{"compound": "B11 AgZr", "method": "RPBE", "mean atomic volume [Å3/atom]": 20.9, "measured": "volume = 19.85 Å³/atom (diffraction)"}
{"compound": "C54 TiSi2", "space_group": "Fddd", "system": "+1.5% uniaxial strain along [010]", "method": "DFT-PBE", "mean atomic volume [Å3/atom]": 14.4, "measured": "unstrained TiSi2 (Fddd): volume = 14.14 Å³/atom (diffraction)"}
{"compound": "Ca impurity in 1000-nm-thick Ga19In17N36 with a doping concentration of 3 × 10¹⁶ cm⁻³", "method": "VASP (HSE06 on PBE+U geometries)", "defect level above the VBM [eV]": 0.5124, "log₁₀ Jd [A/cm²]": -20.6}
{"compound": "monoclinic TlMnO4H3", "space_group": "C2", "method": "r2SCAN+U+rVV10", "calculated band-gap energy [eV]": 1.72}
{"compound": "B20 AlPt", "system": "(001) facet, 7.4 Å thick", "method": "DFT (r2SCAN)", "N(E) within ~0.2 eV of EF [states/eV per atom]": 0.324}
{"compound": "Gd3NF6", "space_group": "Imm2", "method": "DFT (r2SCAN)", "ΔEf [eV/atom]": -3.79}
{"compound": "cubic tripotassium orthovanadate", "space_group": "I-43m", "method": "DFT (r2SCAN)", "mean atomic volume [Å3/atom]": 17.5, "measured": "K3VO4 (I-42m): volume = 17.82 Å³/atom (diffraction)"}
{"compound": "P-doped (10^19.85 cm⁻³) ZnTe alloyed with 5% CdTe and grown at 1000 °C with an anion share of 0.4", "method": "HSE (33% exchange) defect energies with mass action", "base-10 logarithm of the hole concentration per cm³": 19.84, "common logarithm of the compensating charge per cubic centimetre": 18.11, "chemical-potential supersaturation [eV]": 0.245}
{"compound": "rhombohedral strontium cadmium oxide Sr2Cd3O5", "space_group": "R3m", "method": "hybrid DFT (HSE06)", "calculated band-gap energy [eV]": 2.03}
{"compound": "BaHg", "space_group": "Pm-3m", "method": "r2SCAN with the coupling to phonons", "r2SCAN Sommerfeld coefficient [mJ/(mol K²)]": 4.76}
{"compound": "fluorite-type niobium dihydride", "method": "DFT (r2SCAN)", "calculated density [g cm⁻³]": 6.71, "formation energy ΔEcp relative to the most competing phases [meV/atom]": -134, "DOS at the Fermi level [per eV per atom]": 0.31}
{"compound": "ZrMo3Se3Te5", "space_group": "Pm", "system": "sheet, 1 layer", "method": "PBE+D3(BJ)", "calculated band-gap energy [eV]": 0.00}
{"compound": "rhombohedral potassium ruthenium oxide KRuO3", "space_group": "R-3", "system": "transition: Néel", "method": "r2SCAN fit to orders", "θCW (fit to energies of magnetic configurations) [K]": -1283}
{"compound": "tetragonal In3As2Sb", "space_group": "I-4m2", "method": "PBE0", "remark": "doubtful: the run may have ended in a false, metastable or unconverged electronic or spin state", "calculated band-gap energy [eV]": 0.26}
{"compound": "monoclinic RhNaGeO4", "space_group": "P21/m", "method": "DFT (r2SCAN)", "mean atomic volume [Å3/atom]": 12.1}
{"compound": "tetragonal potassium magnesium phosphide KMgP", "space_group": "P4/nmm", "method": "DFT (r2SCAN)", "r2SCAN electronic dielectric constant": 5.34}
{"compound": "monoclinic sodium orthophosphate", "space_group": "P21/m", "method": "DFT (r2SCAN)", "mean atomic volume [Å3/atom]": 13.2}
{"compound": "cubic dicalcium silicide", "space_group": "Fm-3m", "method": "DFT (r2SCAN)", "calculated density [g cm⁻³]": 1.96, "formation energy ΔEcp relative to the most competing phases [meV/atom]": -43, "cohesive energy [eV/atom]": 3.49, "measured": "Ca2Si (Pnma): density = 2.12 g/cm³ (X-ray)"}
{"compound": "tetragonal lanthanum aluminum germanide", "space_group": "I41md", "method": "DFT-PBEsol", "mean atomic volume [Å3/atom]": 22.8, "measured": "volume = 23.23 Å³/atom (diffraction)"}
{"compound": "rhombohedral Gd2Co7 intermetallic", "space_group": "R-3m", "method": "DFT (r2SCAN)", "mean atomic volume [Å3/atom]": 14.5, "measured": "volume = 14.70 Å³/atom (diffraction)"}
{"compound": "monoclinic lithium manganese fluoride LiMnF4", "space_group": "P21/c", "method": "DFT (r2SCAN)", "calculated density [g cm⁻³]": 3.51, "formation energy ΔEcp relative to the most competing phases [meV/atom]": -15, "cohesive energy [eV/atom]": 4.37}
{"compound": "rhombohedral Au3SeCl", "space_group": "R3m", "method": "hybrid DFT (HSE06)", "calculated band-gap energy [eV]": 2.71}
{"compound": "orthorhombic NbCa2O3N", "space_group": "P212121", "method": "hybrid DFT (HSE06)", "calculated direct band gap [eV]": 2.55}
{"compound": "tetragonal SnCa6GeO2", "space_group": "P4/mmm", "system": "+2.4% (001) biaxial strain, out-of-plane dimension fixed", "method": "PBE+D3(BJ)", "calculated band-gap energy [eV]": 0.00}